CaF8Sb2 (space group C2/m) by HSE06 → calculated E_gap 5.82 eV
IrTa3W2 (space group P4/mmm) by r²SCAN → Ta 5d PDOS at EF (states/eV/Ta atom) 0.47, W 5d PDOS at EF (states/eV/W atom) 0.86, Ir 5d PDOS at EF (states/eV/Ir atom) 0.67
MgMnO6V2 (space group C2/c) by r2SCAN+U → n-type DOS effective mass 5.6 m_e, effective density of states at the conduction band edge at 300 K 3.4e+20 cm⁻³, energy difference from the first conduction band to the next with the same spin 0.00 eV, energy separation to the opposite-spin conduction band minimum 0.92 eV, hole eff. mass 2.7 m_e, density-of-states mass md* for holes 2.4 m_e
La2ZnO2 (space group I4/mmm) by r²SCAN → line resistivity at 8 nm linewidth and 300 K (square cross-section, r2SCAN with any spin-orbit coupling correction) 55.6 uOhm cm, Drude momentum relaxation time of electrons at 300 K in r2SCAN, with any spin-orbit coupling correction included 6.3 fs, Ziman resistivity ρe-ph at T = 77 K (r²SCAN plus SOC correction, if any) 13.06 uOhm cm, r²SCAN intraband plasma frequency with spin-orbit coupling correction, if any 3.45 eV, phonon-limited TCR at 300 K 0.355 % per K, ρ_max/ρ_min over directions (r2SCAN, SOC-corrected where applicable) 5.06
ordered LaRh2Sn0.5Ge1.5 (space group P-4m2) by r²SCAN → real relative permittivity (n² − k²) at 633 nm -0.98, imaginary dielectric function ε2(633 nm) 15
AlSe3Y (space group Pm), evaluated at temperature T = 600 K by r2SCAN+rVV10 → lattice component of thermal conductivity (κl) 0.93 W/(m·K), monoisotopic lattice thermal conductivity 0.93 W/(m·K), lattice thermal conductivity of a polycrystal with 100 nm grains 0.82 W/(m·K), phonon thermal diffusivity Dph 0.63 mm²/s, CV per unit volume 1.46 MJ/(m³ K), heat-capacity-weighted anharmonic phonon linewidth as a percentage of frequency 6.2
(210)-oriented ordered Mg0.125Cd0.875Te surface (space group F-43m), top layer half a layer of Te, then MgCd3, from the bulk band edges by HSE06 → surface electron affinity χ 4.47 eV
ordered Mg0.75Zn0.25O (space group Pm-3m), at 15 GPa by HSEsol → calculated E_gap 4.57 eV
Al2N3Sc (space group P-6m2), Co incorporated on the Al sublattice (CoAl) (site 1 of 3), 1 out of 12 by HSE06 → calculated widest gap in the density of states around EF 2.504 eV, calculated ε(lowest unoccupied) − ε(highest occupied) 2.504 eV, total magnetic moment per cell 2 μB, largest local magnetic moment (spin contribution) 1.788 μB
BeKO9P3 (space group P212121), evaluated at temperature T = 300 K by r²SCAN → frequency ω at which the normalized cumulative κL of 100 nm grains reaches 90% 531 cm-1
ThCoGeN (space group P4/nmm) by r²SCAN → V/N 17.4 Å³ per atom
Li4IrAuIn2 (space group P-6m2) by mBEEF → E_form -0.37 eV per atom
Zr3Al3C (space group Fd-3m) by r2SCAN with the coupling to phonons → Sommerfeld constant from r2SCAN with any spin-orbit coupling correction included 21.59 mJ/(mol K²)
AlIrZr2 (space group P21/m) by r²SCAN → shear elastic modulus 44.3 GPa, Young's modulus E 119 GPa, Poisson ratio (ν) 0.35, density 8.71 g/cc, modulus of hydrostatic compression 122 GPa, A^U 4.3
(110)-oriented PtTb2Zn surface (space group Fm-3m) by r²SCAN → electron work function 3.30 eV
ordered Ga0.75Al0.25P (space group I-42m) by PBEsol, with HSE06's band energies → relative contribution of acoustic phonons to the resistivity for conduction electrons, to the nearest 5 per cent 25 %, electron momentum relaxation time 62 fs, μn from full matrix elements, maximum over axes 310 cm²/(V s), abs(S) at ne = 10¹⁸ cm⁻³ (same model) 470 uV/K, conduction-band density-of-states mass from the HSE06 band structure 1.31 m_e, in-plane (basal) mobility of electrons in a uniaxial crystal 260 cm²/(V s)
Bi2S6ScTl3 (space group C2/m) by r2SCAN+rVV10 shifted to the HSE06 gap → RI (long-wavelength limit) 3.24, optical dielectric constant 10.5, 589 nm refractive index 3.90, long-wavelength Δn 0.024, optical anisotropy Δn (589 nm) 0.041, direct absorption onset at α = 1 μm⁻¹ 2.15 eV
O6SbTaTi (space group P-1) by r²SCAN → calculated minimum direct band gap 2.85 eV, calculated E_gap with SO coupling 2.79 eV
La2YNi2 (space group Cmmm) by r²SCAN → ε2^inter(3 eV) 12, ε2^inter(5 eV) 5.1
ErPt4Si3Sr2 (space group P-4m2) by PET-OMat-S (machine-learned potential) → bulk elastic modulus 101 GPa
MnO3 (space group Ama2), double counting: following, bands: pbesol, kelvin: 600 by PBEsol+DMFT at 600 K, paramagnetic → gap in the paramagnetic DMFT spectral function 0.0 eV, DMFT mass renormalization 1.78, Sommerfeld constant per formula unit calculated within DMFT 7.9 mJ/(mol K²), largest long-lived local moment along one axis in paramagnetic DMFT 0.51 μB, maximum root-mean-square z component of the instantaneous local moment in DMFT 1.83 μB
PdSn2Zr6 (space group P-62m) by r²SCAN → shear elastic modulus 54.7 GPa, Young's modulus E 142 GPa, Poisson ratio (ν) 0.30, density 7.44 g/cc, modulus of hydrostatic compression 116 GPa, A^U 0.52
P6/mmm yttrium disilicide (10-11)/I-42d copper gallium diselenide (110) by r2SCAN+rVV10 with HSE06 band edges (remark: this method failed a lab check: a barrier's change between two metals on one substrate) → n-type SBH 0.54 eV, p-type SBH 0.82 eV
CdIn2Se4 (space group I-42m), valence-band holes by HSE06 + SOC → (PF/τ)_max (300 K, abs(S) ≥ 100 μV/K) 7.7 ×10¹⁰ W/(m K² s), (PF/τ)_max (600 K, abs(S) ≥ 100 μV/K) 26 ×10¹⁰ W/(m K² s)
chalcopyrite InAlAs2 (space group I-42d), electrons by HSE06 + SOC → (PF/τ)_max (300 K, abs(S) ≥ 100 μV/K) 1.2 ×10¹⁰ W/(m K² s)
MgAuAl (space group Pnma) by r²SCAN → zz component of the Mg electric-field-gradient tensor in its principal axis system 0.82 ×10²¹ V/m², Mg-site field-gradient asymmetry parameter 0.15, size of the Mg NMR quadrupolar coupling CQ 3.96 MHz, Mg NQR frequency ν_NQR (highest line) 1.18 MHz, zz component of the Al electric-field-gradient tensor in its principal axis system -1.08 ×10²¹ V/m², Al-site field-gradient asymmetry parameter 0.33
BiSb3Te6 (space group R3m) by HSE06 → calculated minimum direct band gap 0.59 eV [lab value: BiSb3Te6 (alloy, R-3m): band gap = 0.17 eV (FTIR absorption edge)]
Ag2Cl8RbTi (space group P-1) by r2SCAN+rVV10 → distance between the nearest titanium and chlorine atoms 2.31 angstrom, distance between the nearest silver and chlorine atoms 2.48 angstrom, distance between the nearest rubidium and chlorine atoms 3.22 angstrom
chalcopyrite P2SnZn (space group I-42d), valence-band holes by r2SCAN + SOC → peak thermoelectric power factor per relaxation time at 300 K 15 ×10¹⁰ W/(m K² s), peak thermoelectric power factor per relaxation time at 600 K 43 ×10¹⁰ W/(m K² s), peak thermoelectric power factor per relaxation time at 900 K 76 ×10¹⁰ W/(m K² s)
Ag4Cl5Na (space group I4/mmm), ε = +1.5% along [001], all other strain components zero by r²SCAN → elastic strain energy 0.950 meV atom⁻¹, σ_uniaxial (tensile > 0) 0.921 GPa
film of I41/amd dimolybdenum nitride (001) on Pa-3 magnesium ditelluride (100) by r2SCAN+rVV10 → minimum interfacial distance 2.06 angstrom, interface dipole (ID) -0.45 eV
Bi3Ca5F (space group I4/mcm), native F interstitial (F_i), Δμ at the growth limit of lowest defect ΔHf by r2SCAN+rVV10 with HSE06 band edges → defect formation energy at the valence band maximum (q = 0) 0.68 eV, defect formation energy at the valence band maximum (q = -1) 0.68 eV